DFT results

* Se [Pm-3m], (111) surface, 6.4 Å film: vdW-DF3-opt1 density of states within about 0.2 eV of the Fermi energy 0.793 states/eV per atom
* rhombohedral SrCa2Zn2Si2 [No. 166], (11-20)-oriented surface, 6.3 Å film: HSE12s density of states within about 0.2 eV of the Fermi energy 0.460 states/eV per atom
* monoclinic Ge3Si4C3 [No. 8], at 16 GPa: PBEsol+D3(BJ) (remark: doubtful: the k-mesh, or the interpolation on it, may be too coarse) density of states within about 0.2 eV of the Fermi energy 0.122 states/eV per atom
* orthorhombic La2PdCu [No. 38], (010)-oriented surface, 7.9 Å film: vdW-DF-cx density of states within about 0.2 eV of the Fermi energy 0.917 states/eV per atom
* Sc2RuSn, (110) film, about 9 Å thick (on the ordered crystal's own axes), with Ni for the outermost Ru: HSE06 density of states within about 0.2 eV of the Fermi energy 0.600 states/eV per atom
* tetragonal Hf2MoPd [No. 123]: r2SCAN density of states within about 0.2 eV of the Fermi energy 0.619 states/eV per atom, mean Fermi velocity ⟨vF⟩ 4.416 10⁵ m/s
* ZrNbRu2 [Fm-3m]: AM05 density of states within about 0.2 eV of the Fermi energy 0.916 states/eV per atom, mean Fermi velocity ⟨vF⟩ 3.650 10⁵ m/s
* Ti3S2Se3Te [P3m1], +5.4% shear strain between [11-20] and [1-100]: HSE06 density of states within about 0.2 eV of the Fermi energy 0.204 states/eV per atom
* tetragonal ZrTa2WC4 [No. 119]: r2SCAN density of states within about 0.2 eV of the Fermi energy 0.334 states/eV per atom
* tetragonal CdTi2Mo [No. 123]: vdW-DF-C09 density of states within about 0.2 eV of the Fermi energy 0.911 states/eV per atom, mean Fermi velocity ⟨vF⟩ 3.068 10⁵ m/s
* trigonal NbRe2Se2Te4 [No. 156]: PBEsol density of states within about 0.2 eV of the Fermi energy 0.840 states/eV per atom, degree of spin polarisation around EF 14.81 %, maximum spin magnetic moment on a single atom 0.481 μB
* cubic MgAgCuIn [No. 216]: SCAN density of states within about 0.2 eV of the Fermi energy 0.193 states/eV per atom, mean Fermi velocity ⟨vF⟩ 14.29 10⁵ m/s
* rhombohedral LaFeO3 [R-3c], -1% uniaxial strain along [0001]: r2SCAN-L density of states within about 0.2 eV of the Fermi energy 0.475 states/eV per atom, degree of spin polarisation around EF -49.31 %, maximum spin magnetic moment on a single atom 3.425 μB; vs observed: unstrained LaFeO3 (orthorhombic perovskite, Pnma): ordered moment 4.6 μB (for Fe)
* InGa2AsBi2 [I-4m2]: WC density of states within about 0.2 eV of the Fermi energy 0.124 states/eV per atom
* monoclinic PdZn2 [No. 12]: SG4 density of states within about 0.2 eV of the Fermi energy 0.339 states/eV per atom
* tetragonal Ni2AuSn [No. 123]: WC density of states within about 0.2 eV of the Fermi energy 0.584 states/eV per atom, mean Fermi velocity ⟨vF⟩ 3.867 10⁵ m/s
* tetragonal Mn2CuSi [No. 123]: optB86b-vdW density of states within about 0.2 eV of the Fermi energy 0.575 states/eV per atom, mean Fermi velocity ⟨vF⟩ 2.823 10⁵ m/s, degree of spin polarisation around EF -4.86 %, maximum spin magnetic moment on a single atom 2.363 μB
* orthorhombic Hf2Ni2Sn [No. 65]: PBEsol density of states within about 0.2 eV of the Fermi energy 0.562 states/eV per atom, G_VRH 64.49 GPa, Hill-averaged Young's modulus 166.8 GPa, VRH Poisson's ratio 0.293, vL (polycrystal) 4.345 km s⁻¹, aggregate shear-wave velocity VS 2.351 km s⁻¹
* hexagonal ZrMnGe [No. 189], spins parallel: PBEsol density of states within about 0.2 eV of the Fermi energy 0.700 states/eV per atom, degree of spin polarisation around EF 15.19 %, maximum spin magnetic moment on a single atom 2.625 μB
* cubic AgCu7 [No. 225]: r2SCAN density of states within about 0.2 eV of the Fermi energy 0.300 states/eV per atom
* trigonal YScAu2Ga2 [No. 164]: r2SCAN+SOC density of states within about 0.2 eV of the Fermi energy 0.340 states/eV per atom
* tetragonal WGe2 [No. 139]: mBEEF density of states within about 0.2 eV of the Fermi energy 0.222 states/eV per atom, mean Fermi velocity ⟨vF⟩ 4.554 10⁵ m/s
* tetragonal Sc3ZnAl2 [No. 123], (101)-oriented surface, 12.5 Å film: r2SCAN density of states within about 0.2 eV of the Fermi energy 0.742 states/eV per atom
* hexagonal La3RhCd3Sn2 [No. 189]: revTPSS density of states within about 0.2 eV of the Fermi energy 0.491 states/eV per atom
* tetragonal VRh8 [No. 139], at 3 GPa: HSE06 (remark: doubtful: the average over energy may be far from the value at the Fermi level itself, and can even change the other way) density of states within about 0.2 eV of the Fermi energy 0.671 states/eV per atom
* tetragonal Ti3Mn2Fe [No. 123], +3% biaxial strain in the (001) plane, other dimensions held: LDA (VWN) density of states within about 0.2 eV of the Fermi energy 0.959 states/eV per atom, degree of spin polarisation around EF -23.39 %, maximum spin magnetic moment on a single atom 0.640 μB
* hexagonal LaAlGe [No. 191], on the lattice of LaGaGe: MS2 density of states within about 0.2 eV of the Fermi energy 0.274 states/eV per atom
* orthorhombic IrRh2Al4 [No. 65]: r2SCAN density of states within about 0.2 eV of the Fermi energy 0.349 states/eV per atom
* orthorhombic W2RuAg [No. 25], at 4 GPa: PBEsol density of states within about 0.2 eV of the Fermi energy 0.715 states/eV per atom, mean Fermi velocity ⟨vF⟩ 3.986 10⁵ m/s
* tetragonal Sr2LaCu [No. 99]: PBEsol density of states within about 0.2 eV of the Fermi energy 1.314 states/eV per atom, G_VRH 12.59 GPa, Hill-averaged Young's modulus 31.77 GPa, elastic modulus C11 48.95 GPa, elastic modulus C12 9.23 GPa, elastic modulus C13 12.87 GPa
* rhombohedral Rh2PtNiAl4 [No. 166], +3% shear strain between [1-100] and [0001]: HSEsol density of states within about 0.2 eV of the Fermi energy 0.320 states/eV per atom, strain energy per atom -4.042 meV atom⁻¹, shearing stress -1.917 GPa
* rhombohedral La2Rh3Al [No. 166]: OFR2 density of states within about 0.2 eV of the Fermi energy 0.396 states/eV per atom